First-principles data

Q: What does vdW-DF-cx give for Cu1 La1 S3 Sn1 (space group P2₁/m) (-1% biaxial strain in the (001) plane)?
A: The total energy per atom referenced to zero strain is 0.686 meV atom⁻¹ and the average in-plane stress (σ_xx + σ_yy)/2 (tensile > 0) is -0.572 GPa.

Q: What does hybrid DFT (HSE06) give for hexagonal TiB₂?
A: The enthalpy of formation is -1.15 eV per atom.
Experiment gives TiB2 (P6/mmm) a formation enthalpy of -323.9 kJ/mol, or -1.119 eV/atom.